Computed values

r²SCAN with spin–orbit coupling run on orthorhombic Y2TiO5 (Pnma) finished: spin splitting of the valence band = 0.00 meV, VB spin-splitting coefficient α = 0.00 eV Å, spin-orbit-induced spin splitting in the conduction band = 0.00 meV, linear spin-splitting coefficient of the conduction band = 0.00 eV Å
DFT-PBEsol run on PdCo3Fe (P-1, no. 2), +0.5% uniaxial strain along [010] finished: DOS within ~0.4 eV of EF = 1.055 states/eV per atom, spin polarisation of the electronic states near the Fermi level = -56.82 %, maximum site-projected spin moment = 2.696 Bohr magnetons, strain energy = 0.207 meV/atom, uniaxial tensile stress (negative in compression) = 1.135 GPa
an estimate of Ce³⁺'s light (PBEsol ΔSCF and a learned potential's force constants) run on Ba2SiO4 (Pnma, no. 62) finished: estimated Stokes shift of the Ce³⁺ emission = 0.50 eV, estimated FWHM of each of the two Ce³⁺ emission bands at 300 K = 291 meV
DFT-r2SCAN run on Al2CuNi9 (P4/mmm, no. 123) finished: unscreened Drude ħω_p = 4.30 eV, smallest principal value of unscreened ħω_p = 3.72 eV, ħω of the lowest plasmon = 13.12 eV, −ε1/ε2 at 633 nm = 0.47, αs (opaque sample) = 32 %, luminous transmittance T_lum for a 10 nm thin film = 22 %